{"compound": "YCo₃Si₂", "space_group": "P6/mmm, no. 191", "method": "r²SCAN", "formation enthalpy [eV/atom]": -0.59}
{"compound": "FeAgSb6", "space_group": "C2/m", "method": "r²SCAN+rVV10", "formation enthalpy [eV/atom]": 0.10}
{"compound": "Gd(SO4)F", "space_group": "Pnma", "method": "r²SCAN", "formation enthalpy [eV/atom]": -2.70}
{"compound": "SrTh2(CN2)2N2", "space_group": "R-3m", "method": "r²SCAN", "formation enthalpy [eV/atom]": -1.29}
{"compound": "Pd₂TiIn", "space_group": "Fm3̄m, no. 225", "method": "rev-vdW-DF2", "formation enthalpy [eV/atom]": -0.58}
{"compound": "SrLaCuSe₃", "space_group": "Cmcm, no. 63", "method": "r²SCAN+rVV10", "formation enthalpy [eV/atom]": -1.82}
{"compound": "NaAgMoO4", "space_group": "Pnma", "method": "r²SCAN", "formation enthalpy [eV/atom]": -1.77}
{"compound": "Cs₂ThAu₂Te₄", "space_group": "C2/m, no. 12", "method": "MS0", "formation enthalpy [eV/atom]": -1.00}
{"compound": "Hf₄Ni₂Al₅", "space_group": "P2/m, no. 10", "method": "r²SCAN", "formation enthalpy [eV/atom]": -0.46}
{"compound": "Li₃MnPdO₆", "space_group": "C2, no. 5", "method": "r²SCAN", "formation enthalpy [eV/atom]": -1.58}
{"compound": "NiSeO₄ (nickel(II) selenate)", "space_group": "Cmcm, no. 63", "method": "r²SCAN+U", "formation enthalpy [eV/atom]": -0.99}
{"compound": "GdPd", "space_group": "Cmcm, no. 63", "experiment": "formation enthalpy = -165 kJ/mol (by direct synthesis calorimetry)", "method": "r²SCAN", "formation enthalpy [eV/atom]": -0.85}